First-principles data

At the HSE06 level, Rb2Na2CdP2 (space group R-3m, #166) shows a computed least direct gap of 1.42 eV and a computed band gap with spin-orbit coupling of 1.40 eV. At the r2SCAN level, Ti6NbIr5 (space group Cmmm) shows an interband ε2 (0.5 eV) of 52, an interband ε2 (0.75 eV) of 44, an interband ε2 (1 eV) of 37, an interband ε2 (1.25 eV) of 37, an interband ε2 (1.5 eV) of 37 and an interband ε2 (2 eV) of 37. At the r2SCAN+rVV10 with dielectric-dependent hybrid r2SCAN band edges level, the InGaSb2(112) (P-4m2) [zincblende (110)]/ZnSnSb2(110) (I-42d) heterointerface, lattice match 2 (remark: not checked against measurements) shows a valence offset (film less substrate) of 0.04 eV and a conduction offset (film less substrate) of -0.22 eV. At the r2SCAN+rVV10 level, Tl3VS4 (space group I-43m) shows a bulk over shear modulus of 3.47, a longitudinal sound speed of 2.58 km/s, a transverse sound speed of 1.18 km/s, a mean sound speed of 1.33 km/s, a Debye temperature of 133 K and a minimum lattice thermal conductivity of 0.31 W/(m K). According to r2SCAN, lithium bromide(211) (space group F-43m, #216) has a surface energy of 0.30 J/m². According to r2SCAN, Ba3Au2Zn2As4 (space group P-3m1, #164) (+3% uniaxial strain along [1-100]) has a lowest optical phonon at the zone centre (negative if imaginary) of 33.82 cm⁻¹. According to r2SCAN with HSE06 band edges, F_Se in Cu2SiSe3 (space group Cc, #9) (site 4a at 0.38 0.42 0.12) has a transition level above valence band (+1/-1) of 0.89 eV and a transition level below conduction band (+1/-1) of 0.51 eV. In the lab, Be2PN3 (Cmc21) shows a = 8.461, b = 4.878, c = 4.569 Å (powder X-ray diffraction, on the paper's own axes). At the r2SCAN level, Be2PN3 (space group Cmc21, #36) (at 2.5 GPa) shows a lattice constant a of 8.397 Å, a lattice constant b of 4.855 Å, a lattice constant c of 4.549 Å, a density of 3.260 g/cm³, a mean distance to the nearest neighbour of 1.655 Å and a shortest distance from P to its first shell of neighbours of 1.604 Å. At the r2SCAN+U level, GaVMoO6 (space group P42nm, #102) shows a field gradient Vzz (Ga) of -4.24 ×10²¹ V/m², a field gradient's asymmetry (Ga) of 0.68, a quadrupole coupling size (Ga) of 17.5 MHz, a highest NQR line (Ga) of 9.40 MHz, a field gradient Vzz (V) of 4.40 ×10²¹ V/m² and a field gradient's asymmetry (V) of 0.31. When WSe2 (P63/mmc) is measured, the refractive index is 3.99 (at 1550 nm, in the basal plane, spectroscopic ellipsometry) and the refractive index is 4.5. At the r2SCAN+rVV10 shifted to the HSE06 gap level, 2H-tungsten diselenide (space group P63/mmc, #194) shows a refractive index at 589 nm (across c) of 4.75 and a refractive index at 589 nm (along c) of 3.23. According to r2SCAN, Ti3Co2Au3 (space group P-62m) (remark: metallic, and in good metals electrons carry most of the heat) has a bulk over shear modulus of 2.14, a longitudinal sound speed of 4.66 km/s, a transverse sound speed of 2.50 km/s, a mean sound speed of 2.79 km/s, a Debye temperature of 336 K and a minimum lattice thermal conductivity of 0.88 W/(m K). According to r2SCAN+U+rVV10, CoSn2O6 (space group P42/mnm, #136) has a largest atomic moment of 0.94 μB, a magnetisation of 0.00 T and a lead of parallel spins over the best other order of -4 meV per magnetic atom. At the r2SCAN level, Ba4PtZn3 (space group Pmm2) shows a width of hyperbolic range of 0.00 eV and a mean interband ε2 from 800 to 2500 nm of 30. According to r2SCAN+rVV10 and r2SCAN, ZnBeTe2 (space group I-42d, #122) has a strongest Raman line of 96 cm-1, a strongest Raman line percent of area of 32, a strongest Raman line efficiency of 490 ×10⁻⁹ per cm per sr, a total Raman efficiency of 1500 ×10⁻⁹ per cm per sr and a mean electronic permittivity of 7.39. According to r2SCAN, Fe8Co2Ge (space group C2/m, #12) has an elastic constant (C44) of 123 GPa, an elastic constant (C55) of 110 GPa, an elastic constant (C66) of 125 GPa, an elastic constant (C15) of 42.2 GPa, an elastic constant (C25) of 6.4 GPa and an elastic constant (C35) of -35.8 GPa. According to r2SCAN, PrMnSi (space group P4/nmm, #129) (remark: 4f levels left out) has a computed band gap of 0.00 eV. According to r2SCAN, CaF2-type nickel disilicide has a shear modulus of 58 GPa and a Young's modulus of 156 GPa. According to PET-OMat-S (machine-learned potential), GeSi3 (space group P2/m, #10) (-1.5% biaxial strain in the (010) plane) has a lowest optical phonon at the zone centre (negative if imaginary) of 73.82 cm⁻¹. At the r2SCAN+U level, NiPt3O4 (space group Fmmm, #69) shows an energy of formation of -0.66 eV per atom. At the r2SCAN level, Sr2Rh3IrSb4 (space group P-4m2) shows a density of 8.75 g/cm³. At the r2SCAN level, Ba3ZrNb4O15 (space group P4bm, #100) shows a volume of 14.2 Å³ per atom. According to r2SCAN, LaPd2P2 (space group I4/mmm, #139) has a bulk modulus of 132 GPa. According to r2SCAN+rVV10, (ZrO2)0.438(HfO2)0.26(TiO2)0.26(Ta2O5)0.042 glass (remark: a learned potential made the glass; this method failed its lab check; its conductivities tend to be low) has a Allen-Feldman thermal conductivity (600 K) of 1.07 W/(m K). At the HSE06 level, O_i in ilmenite-type zinc metatitanate shows a transition level above valence band (+2/+1) of 0.89 eV, a transition level below conduction band (+2/+1) of 3.99 eV, a transition level above valence band (+1/0) of 1.09 eV, a transition level below conduction band (+1/0) of 3.79 eV, a transition level above valence band (0/-2) of 2.81 eV and a transition level below conduction band (0/-2) of 2.07 eV. According to r2SCAN, V_C (q = 0) (site 4 of 6) in PbSi2C3 (space group P3m1, #156) (36-atom cell, from the pure elements) has a defect formation energy of 4.20 eV. At the HSE06 level, BaLaGe2 (space group Cmcm, #63) shows a computed band gap of 0.00 eV. At the r2SCAN+rVV10 level, BaPd3Bi (space group Imma, #74) shows a states at the Fermi level per eV per atom of its element (Ba 5d) of 0.29, a states at the Fermi level per eV per atom of its element (Pd 4d) of 0.36, a states at the Fermi level per eV per atom of its element (Bi 6s) of 0.049 and a states at the Fermi level per eV per atom of its element (Bi 6p) of 0.68. At the r2SCAN+rVV10 level, SrCaMgBi2 (space group Cmc21) shows a mean electron mass of 0.29 electron masses. At the r2SCAN level, Li2EuSiO4 (space group P3121) shows an energy above hull of 0.0 meV/atom, a cohesive energy of 5.53 eV/atom and a density of 4.77 g/cm³. According to r2SCAN, HfNbZn4 (space group F-43m, #216) has a permittivity at 633 nm (ε1) of 1.9 and a permittivity at 633 nm (ε2) of 18. At the r2SCAN level, La6MgSn (space group P4/mmm, #123) (remark: metallic, and in good metals electrons carry most of the heat) shows a bulk over shear modulus of 1.90, a longitudinal sound speed of 3.09 km/s, a transverse sound speed of 1.72 km/s, a mean sound speed of 1.91 km/s, a Debye temperature of 178 K and a minimum lattice thermal conductivity of 0.35 W/(m K). According to r2SCAN, F substituting for O (1-fold site) in RbInMo2O8 (space group P-3m1) (1 in 24) has a net spin moment of the cell of 1 μB.